Simulation summary

Crystal	Symmetry	Case	Theory	Remark	Result	measured
GeBiSe3	P-31m	-	PET-OMat-S+D3(BJ) (machine-learned potential)	-	atomic volume 27.2 Å3/atom	-
orthorhombic yttrium trifluoride	-	W(i) migration, q=+2, unpaired electrons: 2	r2SCAN	-	migration barrier Em in the [0 1 0] direction 1.79 eV; migration barrier ΔEm in all three dimensions (upper limit) 2.21 eV	-
AlGaN2	R3m	+1.6% biaxial strain in the (0001) plane	PBEsol	-	minimum optical phonon frequency ω_min at the Γ point (imaginary modes negative) 114.2 1/cm; relative permittivity εr (electronic contribution, averaged over directions) 5.325; zero-frequency electronic refractive index (directional average) 2.308; birefringence Δn (ne − no) -0.034	Al0.5Ga0.5N (alloy, P63mc): electronic permittivity = 4.4 (film, in the basal plane, infrared ellipsometry)
Ca3Ga2P4	Pnnm	-	r2SCAN	-	electron effective mass m* 0.36 m_e	-
BaCuScS3	Cmcm	-	r²SCAN shifted to the HSE06 gap	-	calculated absorption onset relative to the band gap 0.69 eV; direct absorption edge (α = 10 μm⁻¹) 3.19 eV; direct absorption coefficient at 589 nm 0.14 per μm; η_max of an ideal 0.5 μm thick solar cell (direct transitions only) 11.5 %	-
tetragonal ordered W0.5Mo2.5Pt	P-4m2	-	PBEsol	doubtful	density of states N(E) averaged over approximately EF ± 0.2 eV 1.006 states/eV per atom	-
rhombohedral Co1 V3 Zr2	R-3m	-	r2SCAN	-	elastic modulus c11 232 GPa; elastic modulus c12 112 GPa; elastic modulus c13 140 GPa; elastic modulus c33 227 GPa; elastic modulus c44 65.6 GPa; elastic modulus c14 10.4 GPa	-
orthorhombic Ga3 La3 Pt1	Imm2	-	r2SCAN	-	Ga 4s orbital occupancy per atom 1.1; Ga 4s-band center vs. EF (occupied states) -6.19 eV; Ga 4p orbital occupancy per atom 2.2; Ga 4p-band center vs. EF (occupied states) -1.81 eV	-
hexagonal La1 Rh1 Sn1	P-62m	-	r2SCAN	-	bulk elastic modulus 100 GPa	-
monoclinic C3 Mg1 Zn1	P2/c	2:2 superlattice	r2SCAN	-	calculated density 3.412 g/cm^3; average nearest-neighbor distance 1.649 angstrom; lattice parameter along the a axis 5.753 angstrom; lattice constant b 7.366 angstrom; lattice parameter c 6.358 angstrom; ∠(a, c) of the conventional cell 114.7 degrees	-
P63mc ZnO(0001)A on P-3m1 Sm2O2S(0001)	-	-	r²SCAN+rVV10	-	separation work 1.89 J/m2; shortest film–substrate distance 2.00 angstrom; interface dipole potential step ΔV 1.04 eV	-
rhombohedral Ga1 La1 Pt2	R-3m	-	PET-OMAD-S (machine-learned potential)	without LO-TO splitting	ω_max(Γ) 193 1/cm	-
monoclinic Cd1 O4 Tc1	C2/c	-	r2SCAN	-	average technetium spin moment with its induced spin polarisation included 0.78 Bohr magnetons	-
film of rhombohedral Ba2NF(10-14) on tetragonal Ca2ZnN2(001)	-	-	r²SCAN+rVV10	-	separation work 0.594 J/m2; shortest film–substrate distance 2.58 angstrom; interface dipole potential step ΔV 0.226 eV	-
rhombohedral Al7 As2 Sb5	R3m	under uniaxial strain of -1% in the [11-20] direction	PET-OMAD-S (machine-learned potential)	-	atomic volume 27.2 Å3/atom	-
rhombohedral B4 La1 Mo3 O12	R32	-	HSE06	-	size of the largest magnetic moment inside any molybdenum atomic sphere 1.74 Bohr magnetons	-
rhombohedral Ag3 F8 Li3 Zn1	R-3m	-	HSE06	-	calculated min. direct gap 3.87 eV; calculated electronic band gap Eg with SOC included 3.75 eV; calculated direct band gap with SOC 3.75 eV	-
monoclinic Ge2 S3 Sb1(10-1) surface	P2_1/m	top layer S, then 2 S	r²SCAN+rVV10	-	perpendicular relaxation of the outermost sulfur atoms away from the slab's central plane -0.24 angstrom	-
Bi4Ta2O11	P-1	-	r2SCAN	without LO-TO splitting	ω_max(Γ) 903 1/cm	-
tetragonal La5 Si3	I4/mcm	-	r2SCAN	-	first-neighbor distance r(La–La) 3.09 angstrom; first-neighbor distance r(Si–Si) 3.09 angstrom; La–Si nearest-neighbor distance 3.12 angstrom	-
lanthanum zirconium oxide pyrochlore	-	self-localized electron	r2SCAN	the carrier may be free	self-trapping energy 0.85 eV; energy level below the conduction band minimum 2.16 eV; lattice distortion energy 1.31 eV; hopping energy barrier E_hop 0.31 eV	-
tetragonal Ga1 La1 Ni1 Zn2	P4/mmm	-	r2SCAN	-	Ni-site Vzz 1.32 ×10²¹ V/m²; quadrupole asymmetry parameter for nickel 0.00; magnitude of CQ(Ni) 5.16 MHz; max. NQR freq. (Ni) 2.58 MHz; Zn-site Vzz -8.94 ×10²¹ V/m²; quadrupole asymmetry parameter for zinc 0.09	-
orthorhombic La2 Y3	Pnma	-	r2SCAN	-	energy above the convex hull 54 meV atom⁻¹; cohesive energy of the solid 3.99 eV/atom; D(EF) 0.99 per eV per atom; calculated density 5.10 g/cm^3	-
tetragonal Co1 Mg2 Pt9	P4/mmm	-	r²SCAN + spin-orbit coupling	-	magnetic anisotropy constant K 1.42 MJ/m³; magnetic anisotropy ΔE 1.6 meV per magnetic atom	-
SnNb2O6	C2/c	-	PBEsol	-	static dielectric constant κ 74.5	-
hexagonal Ag1 Li1 Te3 V2	P6_3mc	-	r2SCAN	-	magnetic moment 0.00 μB per atom	-
cubic Au2 Ga1 Mn1	Fm-3m	under uniaxial strain of +2.4% in the [110] direction	PBEsol	-	minimum optical phonon frequency ω_min at the Γ point (imaginary modes negative) 77.73 1/cm	-
monoclinic Ag8 In2 Sc1	C2/m	-	r2SCAN	-	absorption cross section per unit volume of a small sphere in water from 400 to 700 nm 14 μm²/μm³; absorption cross section per unit volume of a small sphere in water from 700 to 1350 nm 3.5 μm²/μm³	-
rhombohedral Co3 Cu1 Si4(11-20) surface	R3	without spin polarization	r2SCAN	-	surface energy per unit area 1.45 J/m2	-
orthorhombic Ag6 Ge1 Mg5	Immm	-	r2SCAN	-	elastic modulus c11 121 GPa; elastic modulus c12 72.8 GPa; elastic modulus c13 25.0 GPa; elastic modulus c22 78.4 GPa; elastic modulus c23 68.8 GPa; elastic modulus c33 122 GPa	-
K3NaCe2O6	C2/m	-	r²SCAN shifted to the HSE06 gap	-	direct absorption edge (α = 1 μm⁻¹) 4.56 eV; calculated absorption onset relative to the band gap 0.22 eV; direct absorption edge (α = 10 μm⁻¹) 4.73 eV; direct absorption coefficient at 589 nm 0.00 per μm; η_max of an ideal 0.5 μm thick solar cell (direct transitions only) 0.0 %	-
corundum-type indium sulphide	-	In self-interstitial (In(i)), growth conditions giving the lowest defect formation energy	r²SCAN with HSE06 band edges	further charges may be stable	defect formation energy at the valence band maximum (q = +3) -3.52 eV; defect formation energy at the valence band maximum (q = +2) -2.17 eV; defect formation energy at the valence band maximum (q = +1) -0.80 eV; defect formation energy at the valence band maximum (q = 0) 0.59 eV	-